- Na2SnTeS4 [I-4]: r2SCAN+rVV10 energy separation between the two highest valence bands 0.43 eV
- RbBe2UCl8 [R-3]: r2SCAN+U shifted to the HSE06 gap direct absorption onset at α = 1 μm⁻¹ 3.49 eV, theoretical excess of the optical onset over the energy gap 0.03 eV, direct absorption onset at α = 10 μm⁻¹ 3.71 eV, linear absorption coefficient (direct transitions, 589 nm) 0.00 per μm, ideal PCE at 0.5 μm absorber thickness (direct transitions only) 1.3 %
- Br1 Gd3 O4 [Cmcm]: r2SCAN meta-GGA energy above the convex hull 0.0 meV atom⁻¹, cohesive energy 6.62 eV atom⁻¹, density 7.06 g/cm³
- Fe2 Mg1 O6 S2 Sr4 [P$\bar{4}$m2]: r2SCAN meta-GGA Néel transition temperature 463 K, molecular-field ordering temperature 1070 K, Curie–Weiss temperature -1080 K, magnon bandwidth 116 meV, largest spin-wave velocity 48 km/s
- melt-quenched amorphous As$_{30}$Te$_{56}$Se$_{14}$: r2SCAN with HSE06's shift (remark: a learned potential made the glass; this method failed a lab check: Tauc gap, between like materials) theoretical Tauc gap energy E$_{T}$ 0.651 eV
- CaPt4Si12 [Im-3]: r2SCAN meta-GGA position of the reflectivity dip 570 nm, reflectivity at the dip 40 %
- P1 Ru1 Y1 [P$\bar{6}$2m]: r2SCAN meta-GGA 4d-projected local density of states at the Fermi level per eV per yttrium atom 0.27, 4d-projected local density of states at the Fermi level per eV per ruthenium atom 0.39, 3p-projected local density of states at the Fermi level per eV per phosphorus atom 0.077
- dolerophanite (Cu$_{2}$O(SO$_{4}$)): DFT (PBE) heat of formation -0.90 eV atom⁻¹ [expt.: formation enthalpy = -917 kJ/mol (powder, 298.15 K, HCl solution calorimetry)]
- SrMn2F6 [C2/m]: r2SCAN+U highest phonon frequency ω$_{max}$ 474 cm-1, frequency of the uppermost LO branch as q → 0 474 cm-1, mean vibrational frequency 228 cm-1, Debye temp. (from avg. phonon frequency) 437 K, maximum phonon gap 0 cm-1, zero-point energy correction 42.3 meV atom⁻¹
- K1 Na1 P1 Rb1 [P6$_{3}$mc]: PET-MAD-S 1.6 (machine-learned potential) elastic constant C$_{44}$ 10.80 GPa, isotropic Poisson ratio (VRH) 0.235, polycrystalline longitudinal sound velocity 3.597 km/s, v$_{t}$ (polycrystal) 2.117 km/s, θ$_{D}$ from elastic constants 218.9 K
- HfB2 on InAlAs2(110): r2SCAN with HSE06 band edges (remark: this method failed a lab check: a barrier's change between two contacts on one III–V crystal; this method failed a lab check: a barrier's change between two nitrides or other such compounds on Si or Ge) n-type barrier height 0.53 eV, p-type barrier height 0.83 eV
- Fe1 Hf1 Si2 Zr1 [C2/m]: r2SCAN meta-GGA Hf 5d electron count per atom (filled states) 3.2, barycentre of the filled part of the Hf 5d band referenced to the Fermi energy -2.76 eV, Zr 4d electron count per atom (filled states) 3.2, barycentre of the filled part of the Zr 4d band referenced to the Fermi energy -2.01 eV, Fe 3d electron count per atom (filled states) 6.9, barycentre of the filled part of the Fe 3d band referenced to the Fermi energy -2.18 eV
- Ca2Pt3ZnGa4 [P-4m2]: r2SCAN meta-GGA Pt 5d electron count per atom (filled states) 9.1, barycentre of the filled part of the Pt 5d band referenced to the Fermi energy -3.62 eV, Zn 3d electron count per atom (filled states) 9.9, barycentre of the filled part of the Zn 3d band referenced to the Fermi energy -7.62 eV, Ga 4s electron count per atom (filled states) 1.3, barycentre of the filled part of the Ga 4s band referenced to the Fermi energy -6.76 eV
- P1 Sn1 [I4mm]: PBEsol + spin-orbit coupling temperature coefficient of resistance (TCR) at 300 K 0.38 % per K, ρ(77 K) 1.0 μΩ-cm, electrical resistivity ρ at 300 K of a 8 nm wire oriented along the most favourable of the three axes 17 μΩ-cm, 300 K current-weighted mean free path of conduction electrons 16 nm, τ$_{Drude}$ (300 K) 11 fs, electronic thermal conductivity from the Wiedemann–Franz law at 300 K 95 W/m-K
- cubic Ac(110) on tetragonal Ba$_{2}$CaWO$_{6}$(112), coincidence cell 3: r2SCAN+rVV10 with HSE06 band edges (remark: this method failed a lab check: a barrier's change between two metals on one substrate) n-type barrier height 0.194 eV, p-type barrier height 4.05 eV
- Ga1 N4 P1 Zn2 [I$\bar{4}$], Ga interstitial: HSE06 hybrid DFT (+1/0) donor level above the valence band 3.40 eV, (+1/0) donor level below the conduction band 0.48 eV